Simulation summary

At the r²SCAN level, tetragonal FePd6Sn in P4/mmm, tetragonal shows a DOS(EF) of 0.55 per eV per atom. At the rev-vdW-DF2 level, trigonal SnZnSSe in P3m1, trigonal shows a ΔHf of -0.5 eV atom⁻¹. At the r²SCAN+rVV10 level, tetragonal MgSnBi2 in I-42d, tetragonal shows an average phonon frequency of 120 1/cm, a θD (from mean phonon frequency) of 230 K, a largest phonon band gap of 64 1/cm, a phonon zero-point energy EZP of 22.3 meV per atom and a specific heat capacity at constant volume cV (T = 298 K) of 0.171 kJ/(kg K). At the r²SCAN level, a (001) film of Au3In (about 10 Å thick, with Al for the outermost In) (remark: doubtful) shows an electron work function of 5.1 eV. According to r²SCAN+rVV10, triclinic Bi7PtSb24Se48 in P1, triclinic has a B0 of 27 GPa. According to HSE06, Sr on the C site in 4H-silicon carbide in P63mc, hexagonal (at (0, 0, 0.19), Wyckoff 2a) (remark: further charges may be stable) has a (4+/3+) thermodynamic transition level above the valence band edge of 0.57 eV, a (4+/3+) thermodynamic transition level below the conduction band edge of 2.57 eV, a (3+/2+) thermodynamic transition level above the valence band edge of 1.55 eV, a (3+/2+) thermodynamic transition level below the conduction band edge of 1.60 eV, a (2+/+) thermodynamic transition level above the valence band edge of 1.97 eV and a (2+/+) thermodynamic transition level below the conduction band edge of 1.17 eV. According to r²SCAN, the Si(111)–NiSi2 interface, with segregated Sb has an interfacial energy of 0.57 J m⁻². At the PBE level, spinel ZnFe2O4 in Fd-3m shows an elastic constant C33 of 206 GPa, an elastic constant C44 of 75.6 GPa and an elastic constant C66 of 75.6 GPa. In the lab, ZnFe2O4 (Fd-3m) shows a C44 of 75.9 GPa (single crystal, 0 K, ultrasound velocity). According to PET-OMAD-S (machine-learned potential), CdIn4As4Se in R3m has an atomic volume of 28 Å³/atom. According to r²SCAN, tetragonal Sc2Ir5AlSi2 in P4/mbm, tetragonal has an Im ε_inter at ħω = 3 eV of 14 and an Im ε_inter at ħω = 5 eV of 11. At the r²SCAN with HSE06 band edges level, the H interstitial in trigonal MgZn2N2 in P-3m1, trigonal (growth conditions giving the lowest defect formation energy) shows an E_f(q = +1, EF = E_VBM) of -0.17 eV and an E_f(q = 0, EF = E_VBM) of 1.28 eV. According to r²SCAN+rVV10, amorphous Al0.61Mg0.17Ge0.14Si0.08O1.525 (remark: a learned potential made the glass) has a harmonic specific heat at 100 K of 0.230 kJ/(kg K), a harmonic specific heat at 150 K of 0.389 kJ/(kg K), a harmonic specific heat at 200 K of 0.525 kJ/(kg K), a harmonic specific heat at 250 K of 0.636 kJ/(kg K), a harmonic specific heat at 300 K of 0.723 kJ/(kg K) and a harmonic specific heat at 400 K of 0.844 kJ/(kg K). At the r²SCAN level, M'-type lutetium tantalate (calculated at 600 K) shows an a-axis phonon thermal conductivity κph of 3.1 W/(m K), a lattice thermal conductivity κl in the b direction of 1.8 W/(m K) and a lattice part of the thermal conductivity along c of 3.1 W/(m K). According to HSE06, Si2CGe in Pmm2 (-2.25% uniaxial strain along [010]) (remark: doubtful) has a strain energy per atom of 5.628 meV per atom. According to HSE06, cubic LiYPdSn in F-43m, cubic has a theoretical minimum direct band gap of 1.066 eV. According to r²SCAN with HSE06 band edges, Zn vacancy in Zn3GaAlSe6 in R3 (in the growth that favours it most) has an E_f(q = +4, EF = E_VBM) of 2.25 eV, an E_f(q = +3, EF = E_VBM) of 1.51 eV, an E_f(q = +2, EF = E_VBM) of 1.33 eV, an E_f(q = 0, EF = E_VBM) of 1.36 eV, an E_f(q = -1, EF = E_VBM) of 2.10 eV and an E_f(q = -2, EF = E_VBM) of 3.57 eV. At the r²SCAN level, a (100) slab of tetragonal EuRhSi3 in I4mm, tetragonal (EuRhSi3-terminated, with EuRhSi3 beneath) shows an electron work function of 3.9 eV. At the r²SCAN level, hcp Ag in P63/mmc shows an Ag–Ag nearest-neighbor distance of 2.90 Å. At the r²SCAN level, monoclinic LaFeN3 in C2/m, monoclinic shows an antiferromagnetic ordering temperature of 84 K, a mean-field transition temperature TMF of 984 K, a TCW of -1040 K, a magnon bandwidth W of 279 meV and a fastest spin-wave speed of 110 km/s. At the r²SCAN+rVV10 level, orthorhombic ordered CaTe0.8S0.2 in Immm, orthorhombic shows a rigidity modulus of 29.6 GPa, a tensile modulus of 72.8 GPa, a Poisson's ratio of 0.23, a D_calc of 4.10 g/cc, a bulk modulus of 44.6 GPa and an A^U of 0.48. At the r²SCAN level, SnGeSi7C3 in Cm (-1.5% biaxial strain in the (001) plane) shows an atomic volume of 15 Å³/atom. According to r²SCAN, trigonal CoRh2 in P-3m1, trigonal has a spectral width of the indefinite-permittivity range of 0.00 eV and a mean ε2 over 800–2500 nm (interband only, no Drude term) of 94. At the HSE06 level, hexagonal Nb2SiC in P63/mmc, hexagonal shows a density of states N(E) averaged over approximately EF ± 0.2 eV of 0.274 states/eV per atom. According to r²SCAN+rVV10 with HSE06 band edges, Ce on the In site in cubic ordered In0.875Al0.125As in F-43m, cubic (at (0, 0, 0), Wyckoff 4a) has a (+/0) thermodynamic transition level above the valence band edge of 0.17 eV and a (+/0) thermodynamic transition level below the conduction band edge of 0.52 eV.